First-principles data

| compound | space group | case | functional | result | observed |
|---|---|---|---|---|---|
| Zn2CuAl | Cmmm | - | r²SCAN+SOC | average volume per atom 13.8 Å³/atom | - |
| AuAlSn | C2/m | - | r2SCAN meta-GGA | reflectance (λ = 450 nm) 73 %; reflectance (λ = 550 nm) 75 %; reflectance (λ = 633 nm) 73 %; reflectance (λ = 650 nm) 73 % | - |
| Mg6ZnGa | Amm2 | - | r2SCAN meta-GGA | zz component of the Zn electric-field-gradient tensor in its principal axis system 1.79 ×10²¹ V/m²; ηQ(Zn) 0.31; magnitude of CQ(Zn) 5.29 MHz; highest ν_NQR(Zn) 1.56 MHz; zz component of the Ga electric-field-gradient tensor in its principal axis system 3.31 ×10²¹ V/m²; ηQ(Ga) 0.07 | - |
| MnPt8Cu2 | C2/m | - | r2SCAN meta-GGA | formation energy per atom -0.24 eV/atom | - |
| Zr2MnRu | Fm-3m | - | r2SCAN meta-GGA | largest atomic magnetic moment 3.38 μB; saturation magnetization 0.37 T; abs((N_↑ − N_↓)/(N_↑ + N_↓)) at EF 38 %; energy advantage of parallel spin alignment over the best alternative arrangement 73 meV per magnetic atom | - |
| MgPd5Ag4 | P4/mmm | - | r2SCAN meta-GGA | absorptive part ε2 of the interband dielectric function averaged from 800 to 2500 nm 21 | - |
| CuIn3Sn | C2/m | - | r2SCAN meta-GGA | ⟨q_Bader⟩(Cu) -0.32 e; ⟨q_Bader⟩(In) 0.08 e; ⟨q_Bader⟩(Sn) 0.08 e | - |
| BaP2TeO8 | R32 | - | r²SCAN shifted to the HSE06 gap | n⊥c (λ = 589 nm) 1.95; index of refraction for c-polarized light (589 nm) 1.99 | - |
| ZrAgCu4 | F-43m | - | HSE06 hybrid DFT | calculated E_gap 0.00 eV | - |
| barium manganese arsenide | I4/mmm | - | PBE0 | TD 257 K | Debye temperature = 246 K (tetragonal ThCr2Si2-type, calorimetric, low-temperature heat capacity) |
| Zr4CN | Cmmm | (010) in-plane biaxial strain of +2%, no out-of-plane cell relaxation | DFT (PBEsol) | lowest zone-center optical phonon frequency (negative if imaginary) 66.96 cm⁻¹ | - |
| La2Rh6As3 | P-62m | - | r2SCAN meta-GGA | magnitude of CQ(As) 12.5 MHz; highest ν_NQR(As) 6.49 MHz | - |